Measured properties

According to lab measurements, CuSe2 (Pnnm, powder, 298.15 K) has a formation enthalpy of -39.31 kJ/mol.